Ba5In4Te4S7 (space group Imm2) by AM05 → unit cell dimension a 4.370 Å, b-axis lattice constant 39.091 Å, c 7.362 Å; vs measured: a = 4.376, b = 39.11, c = 7.345 Å (293 K, diffraction, on the paper's own axes)
ScKO2 (space group R-3m, rhombohedral), vacancy on the Sc sublattice by r²SCAN with HSE06 band edges → (2-/3-) triple acceptor level above the valence band 2.12 eV, (2-/3-) triple acceptor level below the conduction band 3.25 eV
ordered Sr0.25Ca0.75SnO3 (space group Pm, monoclinic) by DFT-HSE06 → calculated VBM–CBM gap 4.07 eV
Fe4Si3Ge3 (space group C222), +1.5% uniaxial strain along [001], other dimensions held by DFT-r2SCAN → strain energy E_s 2.434 meV atom⁻¹, uniaxial stress (+ tensile, − compressive) 4.196 GPa